Crystal; Symmetry; Case; Method; Remark; Result; measured
orthorhombic HfNb2Mo3; Cmmm; using the TiNb2Mo3 cell parameters; MACE-MPA-0 (machine-learned potential); -; frequency of the lowest Γ-point optical mode (negative values denote imaginary frequencies) 114.8 1/cm; -
CuPd(110) on Mo2N(001) (anti-anatase structure); -; -; r2SCAN+rVV10; -; "ideal work of separation 3.41 J m⁻²; work of adhesion (capped at twice the metal surface energy) 3.41 J m⁻²; contact angle 41.6 degrees; equilibrium interface separation d_eq 2.22 Å"; -
RbUReO6; Imm2; -; r2SCAN+U; -; "effective hole mass parallel to a 0.57 mₑ; hole effective mass along the c axis 1.1 mₑ; m_h* (∥ b) 2.0 mₑ"; -
rhombohedral RbZn4As3; R-3m; -; hybrid DFT (HSE06); -; "calculated minimum vertical gap between the valence and conduction bands 0.63 eV; calculated SOC-corrected band gap 0.52 eV; calculated lowest direct bandgap including spin-orbit interaction 0.52 eV"; RbZn4As3 (P4/mmm): band gap 0.58 eV (polycrystal, Arrhenius fit of intrinsic resistivity above 595 K)
triclinic C18H16N2; P-1; -; r2SCAN+rVV10; -; "elastic stiffness C11 23.7 GPa; elastic stiffness C12 4.6 GPa; elastic stiffness C13 14.5 GPa; elastic stiffness C22 25.9 GPa; elastic stiffness C23 9.7 GPa; elastic stiffness C33 24.3 GPa"; -
monoclinic Cu2CdTiS4; Pc; -; at 0 K, r2SCAN; -; "max. clamped EO coefficient r_ij 5.70 pm/V; maximum clamped electro-optic figure of merit n³r 172.8 pm/V; maximum ratio of clamped n³r to the dielectric constant in the field direction 12.85 pm/V"; -
monoclinic Tl2WF6; P2_1/c; -; r2SCAN+U; -; local magnetic moment on W 0.93 μ_B; -
Hg5Se4S; R3m; (11-20) surface; DFT (r2SCAN); on (11−20), next to Hg and S; "r2SCAN activation energy for H2 dissociation from the gas phase 0.92 eV; H2 dissociated-state energy with the fragments next to each other (r2SCAN meta-GGA) 0.11 eV; E_TS(H2 dissociation, r²SCAN) 0.92 eV"; -
tetragonal BiFe(AsO4)2; I-4m2; -; hybrid DFT (HSE06); -; calculated electronic band gap 1.6 eV; -
rhombohedral silver chromium disulfide; R3m; -; DFT (r2SCAN); -; calculated electronic band gap 1.4 eV; -
Tl2UBr5Cl; I4mm; -; r2SCAN+rVV10; -; "closest U–Cl contact distance 2.56 Å; closest U–Br contact distance 2.73 Å; closest Tl–Br contact distance 3.49 Å"; -
Zr5Ru4Ni; P4/mmm; (110) surface, 9.1 Å film; HISS; -; calculated electronic band gap 0.0 eV; -
a-AlO (atomic ratio Al:O = 40:60); -; Ce-for-Al substitution, site-averaged; hybrid DFT (HSE06); "this method missed its lab check; a learned potential made the glass; only 2 of 6 sites gave a value"; "vertical (Franck–Condon) -1 → 0 transition level above the VBM 3.95 eV; vertical CTL (-1 → 0) depth from the CBM 1.48 eV"; -
orthorhombic Au2SiS3; Cmc2_1; -; r2SCAN+rVV10; -; "mean Bader charge on gold atoms 0.18 e; mean Bader charge on silicon atoms 2.65 e; mean Bader charge on sulfur atoms -1.00 e"; -
triclinic V4W2Al3; P-1; -; DFT (r2SCAN); -; "EFG V_zz (W) 17.3 ×10²¹ V/m²; η of the EFG at W 0.30"; -
monoclinic La2Y3Ir2; C2/m; -; DFT (r2SCAN); -; hydrostatic bulk modulus 44.9 GPa; -
tetragonal MnNi9In2; P4/mmm; -; DFT (r2SCAN); -; "closest Mn–Ni contact distance 2.49 Å; distance between nearest nickel atoms 2.49 Å; closest Ni–In contact distance 2.59 Å"; -
MnNi4Sn; C2/m; -; DFT (r2SCAN); -; "volume dependence of the magnetic moment, ∂ln m/∂ln V 0.91; hydrostatic bulk modulus 166 GPa"; -
tetragonal YHf2Ir2; I4/mmm; -; DFT (r2SCAN); -; "absorption cross section per unit volume of a small sphere in water from 400 to 700 nm 15 μm²/μm³; absorption cross section per unit volume of a small sphere in water from 700 to 1350 nm 6.4 μm²/μm³"; -
Zr4Ag5; I4/mmm; -; DFT (r2SCAN); -; "Re(ε) at 633 nm 0.06; Im(ε) at 633 nm 24"; -
monoclinic lithium titanium pyrophosphate; P2_1; -; r2SCAN+U; -; "spin splitting between the valence band edges 2.55 eV; opposite-spin conduction band edge above the CBM 0.65 eV"; -
tetragonal Mg3ZnIn12; P4/mmm; -; DFT (r2SCAN); -; incompressibility 45 GPa; -
cubic MgNbRuNi; F-43m; -; SevenNet-l3i5 (machine-learned potential); -; frequency of the lowest Γ-point optical mode (negative values denote imaginary frequencies) 111.6 1/cm; -
β-BaCu4S3 (010)/cubic Si (111); -; -; r2SCAN+rVV10; -; shortest interfacial contact distance 3.29 Å; -